DFT results

the Cu-Ag compound Cu3Ag in P4/nmm was studied in r2SCAN, quasi-harmonic to first order, where its r²SCAN orientation-averaged coefficient of linear thermal expansion at 300 K equals 17.24 10⁻⁶/K, its r²SCAN mean coefficient of linear thermal expansion (CLTE) between 300 and 1000 K equals 17.9 10⁻⁶/K, its thermodynamic Gruneisen parameter γth at T = 300 K from the r2SCAN meta-GGA equals 2.29 and its r2SCAN thermal pressure coefficient at 300 K equals 7.00 MPa/K.

Within r2SCAN, quasi-harmonic to first order, magnesium metagermanate ilmenite is found to have a r²SCAN orientation-averaged coefficient of linear thermal expansion at 300 K of 7.3 10⁻⁶/K, a r²SCAN mean coefficient of linear thermal expansion (CLTE) between 300 and 1000 K of 9.2 10⁻⁶/K, a thermodynamic Gruneisen parameter γth at T = 300 K from the r2SCAN meta-GGA of 1.31 and a r2SCAN thermal pressure coefficient at 300 K of 3.92 MPa/K. Measurements on MgGeO3 (R-3) find a linear thermal expansion coefficient of 7.77 10⁻⁶/K (333 K, X-ray powder diffraction).

Within r2SCAN, quasi-harmonic to first order, Sc2CdN in Pmmn is found to have a r²SCAN orientation-averaged coefficient of linear thermal expansion at 300 K of 11.14 10⁻⁶/K, a r²SCAN mean coefficient of linear thermal expansion (CLTE) between 300 and 1000 K of 12.3 10⁻⁶/K, a thermodynamic Gruneisen parameter γth at T = 300 K from the r2SCAN meta-GGA of 1.48 and a r2SCAN thermal pressure coefficient at 300 K of 3.18 MPa/K.

zinc-blende cadmium monoxide was studied in r2SCAN, quasi-harmonic to first order, where its r²SCAN orientation-averaged coefficient of linear thermal expansion at 300 K equals 0.5 10⁻⁶/K, its r²SCAN mean coefficient of linear thermal expansion (CLTE) between 300 and 1000 K equals 1.8 10⁻⁶/K, its thermodynamic Gruneisen parameter γth at T = 300 K from the r2SCAN meta-GGA equals 0.08 and its r2SCAN thermal pressure coefficient at 300 K equals 0.17 MPa/K. Experimentally, CdO (Fm-3m) has a linear thermal expansion coefficient of 14.33 10⁻⁶/K (305 to 1005 K).

the magnesium niobium oxide Mg3Nb2O8 in C2/m was studied in r2SCAN, quasi-harmonic to first order, where its r²SCAN orientation-averaged coefficient of linear thermal expansion at 300 K equals 7.6 10⁻⁶/K, its r²SCAN mean coefficient of linear thermal expansion (CLTE) between 300 and 1000 K equals 9.3 10⁻⁶/K, its thermodynamic Gruneisen parameter γth at T = 300 K from the r2SCAN meta-GGA equals 0.99 and its r2SCAN thermal pressure coefficient at 300 K equals 2.55 MPa/K.

tetragonal zirconium oxide was studied in r2SCAN, quasi-harmonic to first order, where its r²SCAN orientation-averaged coefficient of linear thermal expansion at 300 K equals 10.6 10⁻⁶/K, its r²SCAN mean coefficient of linear thermal expansion (CLTE) between 300 and 1000 K equals 11.9 10⁻⁶/K, its thermodynamic Gruneisen parameter γth at T = 300 K from the r2SCAN meta-GGA equals 2.02 and its r2SCAN thermal pressure coefficient at 300 K equals 5.58 MPa/K. When ZrO2 (P42/nmc) is measured, the linear thermal expansion coefficient is 10 10⁻⁶/K (tetragonal (Y-TZP), ceramic, yttria-stabilised).